Computed values

With PBEsol, we obtain for MgPt$_{3}$In$_{5}$Te (Fmm2) an enthalpy of formation of -0.44 eV per atom.

Calculations on Cu$_{2}$Zn$_{3}$ (Fdd2) with r²SCAN yield a resistivity–mean free path product along the worst axis of 13.6 ×10⁻¹⁶ Ω m².

Calculations on Mg4Ni2Ga3 (C2/m) with r²SCAN yield an interband part of Im ε(ω) at a photon energy of 3 eV of 17 and an interband part of Im ε(ω) at a photon energy of 5 eV of 5.4.

With r²SCAN, we obtain for Cs6ZnF8 (R-3) an energy above the hull (EAH) of 58 meV atom⁻¹, an E$_{coh}$ of 3.63 eV per atom and a mass per unit volume of 4.79 g/cm^3.

With PBEsol+D3, we obtain for B3As2Sb (I-4m2) (+6.75% shear strain between [001] and [110]) a calculated smallest valence-to-conduction band gap at the same k-point of 0.812 eV.

Calculations on Si$_{2}$(CN$_{2}$)N$_{2}$ (Aea2) with r²SCAN yield an electron effective mass along b of 0.66 m_0, an effective electron mass in the c direction of 0.94 m_0 and a m$_{e}$*[100] of 7.0 m_0.

With r²SCAN, we obtain for CuAgAl (I4mm) (remark: metallic, and in good metals electrons carry most of the heat) a K/G of 3.33, a longitudinal wave velocity of 4.81 km s⁻¹, a shear sound velocity of 2.23 km s⁻¹, a mean acoustic wave velocity of 2.51 km s⁻¹, a θ$_{D}$ of 308 K and a minimum lattice thermal conductivity of 0.87 W m⁻¹ K⁻¹.

Calculations on Sr2Bi3 (Immm) with r2SCAN+rVV10 yield a principal component of the electric field gradient at the strontium site of 1.90 ×10²¹ V/m², an asymmetry parameter of the electric field gradient at Sr of 0.21, an absolute value of the nuclear quadrupole coupling constant of strontium of 14.0 MHz and a highest zero-field quadrupole resonance frequency of the Sr nuclei of 2.33 MHz.

Calculations on Ba$_{2}$GeO$_{2}$Te$_{2}$ (P2$_{1}$/m) with r2SCAN+rVV10 yield an enthalpy of formation of -1.97 eV per atom.

With r2SCAN+rVV10, we obtain for C16H20NiO10 (P-1) a CBM effective mass of 1.60 m_0.

With r²SCAN, we obtain for Ni$_{2}$Cu$_{3}$ (R$\bar{3}$m) a principal component of the electric field gradient at the nickel site of -1.68 ×10²¹ V/m², an asymmetry parameter of the electric field gradient at Ni of 0.00, an absolute value of the nuclear quadrupole coupling constant of nickel of 6.60 MHz and a highest zero-field quadrupole resonance frequency of the Ni nuclei of 3.30 MHz.

Calculations on Ga$_{2}$Te$_{5}$ (I4/m) with HSE06 yield a calculated minimum direct energy gap of 1.55 eV. Experiment gives Ga2Te5 (I4/m) a smallest direct gap of 1.36 eV (film, optical absorption corrected for scattering).

With r2SCAN with HSE06 band edges, we obtain for interstitial Li in diamond cubic Si (Fd-3m) a (+/0) level relative to the valence band maximum of 1.12 eV and a (+/0) level's depth below the conduction band minimum of 0.03 eV. Experiment gives Si (Fd-3m) a defect level below the conduction band of 0.034 eV (for Li, donor, interstitial) and a defect level below the conduction band of 0.03 eV (single crystal, for Li, donor, interstitial).

Calculations on Mg$_{6}$SnBi$_{2}$ (Immm) with r2SCAN+rVV10 yield a reflectance at a wavelength of 450 nm of 51 %, a reflectance at a wavelength of 550 nm of 44 %, a reflectance at a wavelength of 633 nm of 43 % and a reflectance at a wavelength of 650 nm of 43 %.

With r²SCAN, we obtain for Ca$_{3}$Al$_{2}$As$_{4}$ (C2/c) (T = 600 K) a κ$_{lat}$ (a axis) of 1.1 W m⁻¹ K⁻¹, a phonon thermal conductivity along b of 1.2 W m⁻¹ K⁻¹ and a κ$_{ph}$ ∥ c of 0.94 W m⁻¹ K⁻¹.

Calculations on Ra4IrI4 (No. 12) with r2SCAN+rVV10 yield a cell volume per atom of 47.2 Å3/atom.

With r²SCAN, we obtain for a (210)-oriented Li$_{2}$MgAg surface (Fm$\bar{3}$m) a vacuum work function of 3.22 eV.

Calculations on TaNiP2 (Pnma) with r2SCAN + spin-orbit coupling (remark: The undoped crystal's own electrons and holes change the coefficient by 10 μV/K or more up to 10²¹ per cm³ at 300 K, up to 10²¹ at 600 K and up to 10²¹ at 900 K, and the second set's often at heavier doping and lower temperature too. Those values hang on the overlap, and on giving electrons and holes the same relaxation time. r2SCAN can close a real gap) yield a n$_{i}$(300 K) of 1.4e+21 cm^-3, a n$_{i}$(600 K) of 1.5e+21 cm^-3 and a n$_{i}$(900 K) of 1.7e+21 cm^-3.

With vdW-DF2, we obtain for a neutral Co antisite on the S site (Co$_{S}$) in Cs$_{2}$CoS$_{2}$F (P$\bar{3}$m1) (24-atom supercell, referenced to the pure elements) (remark: doubtful: it includes the strain energy of another functional's geometry) an energy of formation of 3.02 eV.

Calculations on NaDySe$_{2}$ (R$\bar{3}$m) with r2SCAN and r2SCAN+rVV10 yield a clamped-ion dielectric permittivity ε(∞) of 5.49, an ionic permittivity of 7.49, a refractive index of 2.34, a birefringence Δn of 0.301, a reflectance in the transparent region below the gap of 0.162 and an electronic polarizability α$_{e}$ of 14.3 Å³ per formula unit.

Calculations on Sr2VWO6 (C2/m) with HSE06 yield a clamped-ion dielectric permittivity ε(∞) of 7.71, a refractive index of 2.78, a birefringence Δn of 1.143, a reflectance in the transparent region below the gap of 0.221 and an electronic polarizability α$_{e}$ of 20.3 Å³ per formula unit.

With r²SCAN, we obtain for V$_{4}$Mn$_{5}$Ga (P4/mmm) an elastic tensor component C$_{11}$ of 168 GPa, an elastic tensor component C$_{12}$ of 49.2 GPa, an elastic tensor component C$_{13}$ of 45.0 GPa, an elastic tensor component C$_{33}$ of 246 GPa, an elastic tensor component C$_{44}$ of 85.1 GPa and an elastic tensor component C$_{66}$ of 95.9 GPa.

Calculations on SrMg$_{6}$Zn$_{4}$ (P$\bar{6}$m2) with r²SCAN yield an enthalpy of formation of -0.14 eV per atom.

With HSE06, we obtain for a substitutional Cr impurity at the Mg site (Cr$_{Mg}$) in ordered Mg$_{0.2}$Cd$_{0.8}$Te (R3m) a (+/0) level relative to the valence band maximum of 0.01 eV, a (+/0) level's depth below the conduction band minimum of 1.78 eV, a (0/-) level relative to the valence band maximum of 1.42 eV and a (0/-) level's depth below the conduction band minimum of 0.37 eV.

Calculations on Na$_{2}$SrOsO$_{6}$ (Fm$\bar{3}$m) with PBEsol yield an enthalpy of formation of -1.59 eV per atom.

Calculations on wurtzite-stannite Cu$_{2}$CdSnS$_{4}$ with r²SCAN yield an effective electron mass in the c direction of 0.099 m_0, an electron effective mass along b of 0.11 m_0 and a m$_{e}$*[100] of 0.13 m_0.

With HSE06, we obtain for Sm$_{6}$TcO$_{12}$ (R$\bar{3}$) (remark: 4f moments left out) a max. abs. magnetic moment per Tc atom (within atomic spheres) of 0.58 Bohr magnetons.

With r²SCAN, we obtain for MoPt2Zn (P4/mmm) (on the lattice of MoRh2Zn) a lowest zone-center optical phonon frequency (negative if imaginary) of 109.8 cm^-1.

Calculations on LaCu$_{2}$O$_{4}$ (C2/c) with r2SCAN shifted to the HSE06 gap yield a calculated absorption onset relative to the band gap of 0.06 eV, a direct optical absorption onset E$_{onset}$ at 10 μm⁻¹ of 1.91 eV, an optical absorption coefficient for vertical transitions at a wavelength of 589 nm of 30 per μm and a theoretical maximum power conversion efficiency of a 0.5 μm thick solar cell from direct absorption of 22.9 %.

With r²SCAN, we obtain for LiBa$_{3}$RhO$_{6}$ (C2/c) a mean-field estimate of the ordering temperature of 18 K, a Weiss temperature θ$_{W}$ of 18 K and a bandwidth of spin-wave excitations of 11 meV.

Calculations on K$_{2}$C$_{4}$O$_{2}$S$_{2}$·2H$_{2}$O (P2$_{1}$/c) with r2SCAN+rVV10 yield a cell volume per atom of 14.0 Å3/atom.

Calculations on non-crystalline In$_{2}$O$_{3}$-ZnO (molar ratio 37.9:62.1) with r2SCAN+rVV10 (remark: a learned potential made the glass; this method failed its lab check; its conductivities tend to be low) yield a thermal conductivity (Allen-Feldman, 100 K) of 0.460 W m⁻¹ K⁻¹, a thermal conductivity (Allen-Feldman, 150 K) of 0.595 W m⁻¹ K⁻¹, a thermal conductivity (Allen-Feldman, 200 K) of 0.686 W m⁻¹ K⁻¹, a thermal conductivity (Allen-Feldman, 250 K) of 0.747 W m⁻¹ K⁻¹, a thermal conductivity (Allen-Feldman, 400 K) of 0.837 W m⁻¹ K⁻¹ and a thermal conductivity (Allen-Feldman, 500 K) of 0.863 W m⁻¹ K⁻¹.